Computed values

We ran GGA-PBEsol on ZnBeTe₂ (Pmn2₁) (remark: without LO-TO splitting) and found that its highest zone-center phonon frequency is 489 cm⁻¹. When ZnRu₃ (P6̄m2) (+1% (101̄0) biaxial strain) is calculated with r²SCAN (remark: without LO-TO splitting), the highest zone-center phonon frequency is 267 cm⁻¹. We ran MACE-MPA-0 (machine-learned potential) on PdFeOTe (P4/nmm) (remark: doubtful: this method may have relaxed the cell to another structure than the given one; without LO-TO splitting) and found that its highest zone-center phonon frequency is 478 cm⁻¹. When CaIn2Se4 (P-42m) is calculated with r²SCAN (remark: without LO-TO splitting), the highest zone-center phonon frequency is 226 cm⁻¹. We ran r2SCAN+rVV10 on PtN₂Se₂ (C2/m) (remark: without LO-TO splitting) and found that its highest zone-center phonon frequency is 2396 cm⁻¹. We ran LDA on WC-type molybdenum monocarbide (+2% biaxial strain parallel to (0001), zero out-of-plane strain) (remark: without LO-TO splitting) and found that its highest zone-center phonon frequency is 590 cm⁻¹. When infinite-layer SrCuO2 (P4/mmm) (-0.8% biaxial strain in the (001) plane) is calculated with HSE (remark: without LO-TO splitting), the highest zone-center phonon frequency is 540 cm⁻¹. Measurements on unstrained SrCuO2 (Cmcm) find a highest zone-centre phonon of 580 cm⁻¹ (single crystal, polarized far-infrared reflectivity fit). When WCd₃N₄ (I4̄2m) is calculated with GGA-PBEsol (remark: without LO-TO splitting), the highest zone-center phonon frequency is 871 cm⁻¹. We ran GGA-PBEsol on a sheet of Bi2O2ClBr (remark: without LO-TO splitting) and found that its highest zone-center phonon frequency is 521 cm⁻¹. When TiHf₂SiO₈ (I4̄m2) (at p = 9 GPa) is calculated with r²SCAN (remark: without LO-TO splitting), the highest zone-center phonon frequency is 1019 cm⁻¹. We ran GGA-PBEsol on In4GaAsP4 (Imm2) (remark: without LO-TO splitting) and found that its highest zone-center phonon frequency is 336 cm⁻¹. We ran r²SCAN on pyrochlore La2Hf2O7 (Fd-3m) (remark: without LO-TO splitting) and found that its highest zone-center phonon frequency is 758 cm⁻¹. In experiments on it, the highest zone-centre phonon is 755 cm⁻¹ (pyrochlore, powder, highest Raman-active mode, F2g, Raman spectroscopy). When Ga₆InP₃Sb₄ (R3m) is calculated with PET-OMat-S (machine-learned potential) (remark: without LO-TO splitting), the highest zone-center phonon frequency is 335 cm⁻¹. We ran r²SCAN on AgLuOS (Cmme) (remark: without LO-TO splitting) and found that its highest zone-center phonon frequency is 547 cm⁻¹. When 2H-cuprous aluminate is calculated with r2SCAN+D3(BJ)-ATM (remark: without LO-TO splitting), the highest zone-center phonon frequency is 869 cm⁻¹. Measurements on CuAlO2 (delafossite, R-3m) find a highest zone-centre phonon of 767 cm⁻¹ (powder, Raman spectroscopy). We ran GGA-PBEsol on Ag2AsOF5 (Imm2) (remark: without LO-TO splitting) and found that its highest zone-center phonon frequency is 763 cm⁻¹.